{"compound": "IrTa3", "space_group": "Pm-3n, No. 223", "method": "MACE-MPA-0 (machine-learned potential)", "average volume per atom [Å^3/atom]": 17}
{"compound": "Si5C", "space_group": "I-4m2, No. 119", "system": "at 10 GPa", "method": "r2SCAN meta-GGA", "average volume per atom [Å^3/atom]": 15}
{"compound": "Ca2Ru5B4", "space_group": "Fmmm", "method": "r2SCAN meta-GGA", "average volume per atom [Å^3/atom]": 14}
{"compound": "Al4Pd2Ca", "space_group": "P4_2/mnm, No. 136", "method": "r2SCAN meta-GGA", "average volume per atom [Å^3/atom]": 18}
{"compound": "NiOTe", "space_group": "P4/nmm, No. 129", "method": "r2SCAN meta-GGA", "average volume per atom [Å^3/atom]": 18}
{"compound": "Cd4SnSiO8", "space_group": "P2/m", "system": "at 4.5 GPa", "method": "optB88-vdW", "average volume per atom [Å^3/atom]": 12}
{"compound": "Be2CaAs2", "space_group": "P-3m1, No. 164", "method": "r2SCAN meta-GGA", "average volume per atom [Å^3/atom]": 18}
{"compound": "Zn3PtRh2Zr3", "space_group": "P-62m, No. 189", "method": "r2SCAN meta-GGA", "average volume per atom [Å^3/atom]": 17}
{"compound": "AuSn5", "space_group": "Cmmm", "method": "r2SCAN meta-GGA", "average volume per atom [Å^3/atom]": 26}
{"compound": "HgCd2ZnO4", "space_group": "Pc", "method": "r2SCAN meta-GGA", "average volume per atom [Å^3/atom]": 15}
{"compound": "Cd4MgS5", "space_group": "I-4, No. 82", "method": "GGA-PBEsol", "average volume per atom [Å^3/atom]": 24}
{"compound": "AgScTe2", "space_group": "R3m, No. 160", "method": "SevenNet-0 (machine-learned potential)", "average volume per atom [Å^3/atom]": 30}
{"compound": "PbCdAs2", "space_group": "I-42d, No. 122", "method": "DFT-LDA", "average volume per atom [Å^3/atom]": 29}
{"compound": "Mn6Si2B", "space_group": "P-62m, No. 189", "method": "r2SCAN meta-GGA", "average volume per atom [Å^3/atom]": 12}
{"compound": "AlGaB2As4", "space_group": "P1, No. 1", "method": "HSE06 hybrid DFT", "average volume per atom [Å^3/atom]": 18}
{"compound": "MnMgCl6", "space_group": "C2, No. 5", "method": "r²SCAN+U+rVV10", "average volume per atom [Å^3/atom]": 23}
{"compound": "Pd6ScSb", "space_group": "P4/mmm, No. 123", "method": "SOGGA", "average volume per atom [Å^3/atom]": 15}
{"compound": "SnGaMnO5", "space_group": "Pnnm, No. 58", "method": "r²SCAN+U", "average volume per atom [Å^3/atom]": 14}
{"compound": "Tl2Cu3Se6O18", "space_group": "P-1, No. 2", "method": "r2SCAN meta-GGA", "average volume per atom [Å^3/atom]": 14, "measured": "volume 14.19 Å³/atom (diffraction)"}
{"compound": "Pb2O(SeO4)", "space_group": "C2/m", "method": "r2SCAN meta-GGA", "average volume per atom [Å^3/atom]": 17}
{"compound": "SnRaO3", "space_group": "R-3m, No. 166", "method": "r2SCAN meta-GGA", "average volume per atom [Å^3/atom]": 16}
{"compound": "Al2CuPt2CoTi2", "space_group": "P-4m2, No. 115", "method": "PET-OMat-S (machine-learned potential)", "remark": "not the ground state", "average volume per atom [Å^3/atom]": 14}
{"compound": "MgPt9Sb2", "space_group": "P4/mmm", "method": "r2SCAN meta-GGA", "average volume per atom [Å^3/atom]": 16}
{"compound": "Ta3SeI4Br3", "space_group": "P3m1, No. 156", "method": "r²SCAN+rVV10", "average volume per atom [Å^3/atom]": 29}